a learned potential, quasi-harmonic to first order, at constant pressure, on a structure that the potential relaxed and DFT didn't run on Cu2 S1 [P4₃2₁2, No. 96] finished: heat capacity at constant pressure at 300 K by a learned potential = 72.6 J/(mol K); vs experiment: Cu2 S1 (α): heat capacity 76.1 J/(mol K) (298 K)
GGA-PBEsol run on SrCd2As2 [P-3m1] finished: entropy at 298.15 K = 208.40 J/(mol K)
a learned potential, harmonic, at constant volume, on a structure that the potential relaxed and DFT didn't run on Cl1 I1 La2 O6 [P2₁2₁2, No. 18], element: I finished: harmonic heat capacity at 298 K by a learned potential = 193 J/(mol K)
r2SCAN, harmonic run on As1 Cu1 Sr1 [P6₃/mmc, No. 194] finished: vibrational entropy at 298 K by r2SCAN = 113.7 J/(mol K), lowest phonon among the waves that double the cell (negative if imaginary) by r2SCAN = 49 cm⁻¹, highest phonon at Γ without the LO shift by r2SCAN = 198 cm⁻¹, mean phonon frequency by r2SCAN = 133 cm⁻¹, zero-point energy by r2SCAN = 24.7 meV per atom, most imaginary phonon (negative, or 0 if there is none) by r2SCAN = 0 cm⁻¹
PET-OMat, quasi-harmonic to first order, at constant pressure (on a structure that the potential relaxed and DFT didn't) run on LaTcPO [P4/nmm] finished: heat capacity at constant pressure at 300 K by a learned potential = 90.0 J/(mol K)
PET-OMAD-S (machine-learned potential) run on P1 Ta1 [I4₁md, No. 109], 2 GPa finished: lowest optical phonon at the zone centre (negative if imaginary) = 136.8 cm⁻¹, mean linear thermal expansion coefficient at 300 K = 5.776 10⁻⁶/K, mean Grüneisen parameter at 300 K = 1.541, heat capacity at constant pressure at 300 K = 43.50 J/(mol K), entropy at 298.15 K = 49.50 J/(mol K)
PBEsol, quasi-harmonic to first order, at constant pressure run on Nb2MoSi2 [P4/mbm] finished: heat capacity at constant pressure at 300 K by PBEsol = 112.5 J/(mol K)
GGA-PBEsol run on Al2 Mo1 [P4/mmm, No. 123] finished: mean linear thermal expansion coefficient at 300 K = 4.181 10⁻⁶/K, mean Grüneisen parameter at 300 K = 0.712, heat capacity at constant pressure at 300 K = 67.50 J/(mol K), entropy at 298.15 K = 77.58 J/(mol K); vs experiment: Al2 Mo1 (phase not stated): linear thermal expansion coefficient 10.1 10⁻⁶/K
r2SCAN, harmonic run on O15 Te3 W2 [P2/c, No. 13] finished: vibrational entropy at 298 K by r2SCAN = 340 J/(mol K), lowest phonon among the waves that double the cell (negative if imaginary) by r2SCAN = 13 cm⁻¹, highest phonon at Γ without the LO shift by r2SCAN = 1066 cm⁻¹, mean phonon frequency by r2SCAN = 409 cm⁻¹, zero-point energy by r2SCAN = 76.0 meV per atom, most imaginary phonon (negative, or 0 if there is none) by r2SCAN = 0 cm⁻¹
PBEsol, harmonic run on Bi1 K1 Na2 [Fm-3m, No. 225], element: K finished: ratio of the lowest phonon gap's upper edge to its lower (1 if there is no gap) by PBEsol = 1.09, zero-point energy by PBEsol = 18.5 meV per atom, vibrational entropy at 298 K by PBEsol = 185.6 J/(mol K), harmonic heat capacity at 298 K by PBEsol = 97.6 J/(mol K), mean frequency of K's vibrations by PBEsol = 94 cm⁻¹, root-mean-square displacement of K along one axis at 298 K by PBEsol = 0.195 Å
PET-OMAD-S (machine-learned potential) run on In1 Te1 [Fm-3m, No. 225] finished: mean linear thermal expansion coefficient at 300 K = 24.22 10⁻⁶/K, mean Grüneisen parameter at 300 K = 2.340, heat capacity at constant pressure at 300 K = 51.72 J/(mol K), entropy at 298.15 K = 100.84 J/(mol K); vs experiment: In1 Te1 (I4/mcm): heat capacity 50.68 J/(mol K) (298.15 K, adiabatic calorimetry), standard entropy 105.7 J/(mol K) (298 K)
PBEsol, harmonic, at constant volume run on SrHgSbH [P-3m1], element: Sr finished: harmonic heat capacity at 298 K by PBEsol = 83.2 J/(mol K)
PBEsol, harmonic run on θ-TaN finished: ratio of the lowest phonon gap's upper edge to its lower (1 if there is no gap) by PBEsol = 1.69, zero-point energy by PBEsol = 70.9 meV per atom, vibrational entropy at 298 K by PBEsol = 34.2 J/(mol K); vs experiment: TaN (hexagonal): standard entropy 10.2 cal/(mol K) (298 K)
GGA-PBEsol run on hcp Sc [P6₃/mmc, No. 194], 2 GPa finished: lowest optical phonon at the zone centre (negative if imaginary) = 138.9 cm⁻¹, mean linear thermal expansion coefficient at 300 K = 7.502 10⁻⁶/K, mean Grüneisen parameter at 300 K = 0.800, heat capacity at constant pressure at 300 K = 24.94 J/(mol K), entropy at 298.15 K = 33.32 J/(mol K); vs experiment: Sc (P63/mmc) at ambient pressure: linear thermal expansion coefficient 10 10⁻⁶/K; Sc (close-packed hexagonal, P63/mmc) at ambient pressure: heat capacity 6.09 cal/(mol K); Sc (hcp (α), P63/mmc) at ambient pressure: Grüneisen parameter 1.16 (298 K); Sc (hexagonal, P63/mmc) at ambient pressure: standard entropy 34.64 J/(mol K) (298.15 K)
GGA-PBEsol run on hcp Re, 2 GPa finished: lowest optical phonon at the zone centre (negative if imaginary) = 86.73 cm⁻¹, mean linear thermal expansion coefficient at 300 K = 5.360 10⁻⁶/K, thermal expansion coefficient across the c axis at 300 K = 5.792 10⁻⁶/K, thermal expansion coefficient along the c axis at 300 K = 4.498 10⁻⁶/K, mean Grüneisen parameter at 300 K = 2.348, heat capacity at constant pressure at 300 K = 24.79 J/(mol K); vs experiment: Re (P63/mmc) at ambient pressure: linear thermal expansion coefficient 6.25 10⁻⁶/K (along c, 293 to 1200 K), Grüneisen parameter 2.44; Re (hcp (A3), P63/mmc) at ambient pressure: linear thermal expansion coefficient 6.7 10⁻⁶/K (in the basal plane, 293 to 773 K); Re (hcp, P63/mmc) at ambient pressure: linear thermal expansion coefficient 6.6 10⁻⁶/K (average over directions), heat capacity 6.14 cal/(mol K)
PBEsol, quasi-harmonic to first order, at constant pressure, with the electrons' part, if any run on Bi1 Hg1 Tl3 [R3m, No. 160] finished: heat capacity at constant pressure at 300 K by PBEsol = 135.5 J/(mol K)
PET-OMAD-S (machine-learned potential) run on BaPbW2O8 [I-4] finished: mean linear thermal expansion coefficient at 300 K = 15.49 10⁻⁶/K, mean Grüneisen parameter at 300 K = 1.436, heat capacity at constant pressure at 300 K = 240.5 J/(mol K), entropy at 298.15 K = 329.5 J/(mol K)
PET-OMAD-S (machine-learned potential) run on rhombohedral KNbO3 [R3m] finished: mean linear thermal expansion coefficient at 300 K = 4.002 10⁻⁶/K, mean Grüneisen parameter at 300 K = 0.567, heat capacity at constant pressure at 300 K = 101.30 J/(mol K), entropy at 298.15 K = 105.95 J/(mol K); vs experiment: KNbO3 (orthorhombic, Amm2): linear thermal expansion coefficient 5 10⁻⁶/K (293 to 473 K, mean linear, averaged over directions)
DFT-LDA run on rock-salt CaO [Fm-3m], at 8 GPa finished: mean linear thermal expansion coefficient at 300 K = 7.693 10⁻⁶/K, mean Grüneisen parameter at 300 K = 1.401, heat capacity at constant pressure at 300 K = 40.74 J/(mol K), entropy at 298.15 K = 35.06 J/(mol K); vs experiment: CaO (Fm-3m) at ambient pressure: linear thermal expansion coefficient 13 10⁻⁶/K (ceramic, 293 to 1273 K), Grüneisen parameter 1.31, heat capacity 42 J/(mol K) (298.15 K, evaluated compilation), standard entropy 39.75 J/(mol K)
PBEsol, harmonic run on Ge1 Mo1 Zr1 [Pnma, No. 62], element: Ge finished: ratio of the lowest phonon gap's upper edge to its lower (1 if there is no gap) by PBEsol = 1, zero-point energy by PBEsol = 35.7 meV per atom, vibrational entropy at 298 K by PBEsol = 87.3 J/(mol K), mean frequency of Ge's vibrations by PBEsol = 210 cm⁻¹, mean force constant of Ge by PBEsol = 206 N/m, root-mean-square displacement of Ge along one axis at 0 K by PBEsol = 0.0356 Å
GGA-PBEsol run on Cu2 Lu1 Si2 [I4/mmm, No. 139] finished: lowest optical phonon at the zone centre (negative if imaginary) = 118.7 cm⁻¹, mean linear thermal expansion coefficient at 300 K = 11.13 10⁻⁶/K, mean Grüneisen parameter at 300 K = 1.729, heat capacity at constant pressure at 300 K = 114.50 J/(mol K), entropy at 298.15 K = 146.95 J/(mol K)
PET-OMAD, quasi-harmonic to first order, at constant pressure (on a structure that the potential relaxed and DFT didn't) run on RbCuTe [P63/mmc] finished: heat capacity at constant pressure at 300 K by a learned potential = 74.7 J/(mol K)
a learned potential, harmonic, at constant volume, on a structure that the potential relaxed and DFT didn't run on LiBH4 [P212121] finished: harmonic heat capacity at 298 K by a learned potential = 68.4 J/(mol K); vs experiment: LiBH4 (Pnma): heat capacity 82.6 J/(mol K) (298 K)
GGA-PBEsol run on L1₂-ordered AgPt₃ finished: lowest optical phonon at the zone centre (negative if imaginary) = 125.0 cm⁻¹, mean linear thermal expansion coefficient at 300 K = 9.346 10⁻⁶/K, mean Grüneisen parameter at 300 K = 2.522, heat capacity at constant pressure at 300 K = 100.76 J/(mol K), entropy at 298.15 K = 157.28 J/(mol K)
PBEsol, harmonic, at constant volume run on LuCoO₃ perovskite [Pnma, No. 62] finished: harmonic heat capacity at 298 K by PBEsol = 95.0 J/(mol K)
a learned potential, harmonic, at constant volume, on a structure that the potential relaxed and DFT didn't run on K1 Pb2 Sb1 Te4 [C2/m, No. 12] finished: harmonic heat capacity at 298 K by a learned potential = 196.8 J/(mol K)
PET-OMAD-S (machine-learned potential) run on Ba3 F8 Pb1 [Pm-3m, No. 221] finished: mean linear thermal expansion coefficient at 300 K = 20.70 10⁻⁶/K, mean Grüneisen parameter at 300 K = 1.807, heat capacity at constant pressure at 300 K = 290.9 J/(mol K), entropy at 298.15 K = 415.8 J/(mol K)
r2SCAN+U, harmonic run on perovskite YTiO₃ finished: vibrational entropy at 298 K by r2SCAN+U = 94.5 J/(mol K), lowest phonon among the waves that double the cell (negative if imaginary) by r2SCAN+U = 80 cm⁻¹, ratio of the lowest phonon gap's upper edge to its lower (1 if there is no gap) by r2SCAN+U = 1, highest phonon at Γ without the LO shift by r2SCAN+U = 643 cm⁻¹, most imaginary phonon (negative, or 0 if there is none) by r2SCAN+U = 0 cm⁻¹, lowest optical phonon at Γ (negative if imaginary) by r2SCAN+U = 110 cm⁻¹; vs experiment: highest zone-centre phonon 650 cm⁻¹ (single crystal, 80 K, polarized Raman scattering)
PBEsol, harmonic run on Li1 N2 V1 [Pna2₁, No. 33] finished: ratio of the lowest phonon gap's upper edge to its lower (1 if there is no gap) by PBEsol = 1.02, zero-point energy by PBEsol = 79.2 meV per atom, vibrational entropy at 298 K by PBEsol = 61.2 J/(mol K), harmonic heat capacity at 298 K by PBEsol = 70.0 J/(mol K)
r2SCAN+rVV10, harmonic run on Zr3Mo2S10 [P312] finished: ratio of the lowest phonon gap's upper edge to its lower (1 if there is no gap) by r2SCAN = 1, zero-point energy by r2SCAN = 46.4 meV per atom, vibrational entropy at 298 K by r2SCAN = 378 J/(mol K)
DFT-LDA run on rocksalt RbH (remark: doubtful) finished: mean linear thermal expansion coefficient at 300 K = 29.30 10⁻⁶/K, mean Grüneisen parameter at 300 K = 0.999, heat capacity at constant pressure at 300 K = 38.90 J/(mol K), entropy at 298.15 K = 60.64 J/(mol K)
PBEsol, quasi-harmonic to first order, at constant pressure, with the electrons' part, if any run on Mg2Zn2Mo5N9 [P-6m2] finished: heat capacity at constant pressure at 300 K by PBEsol = 328 J/(mol K)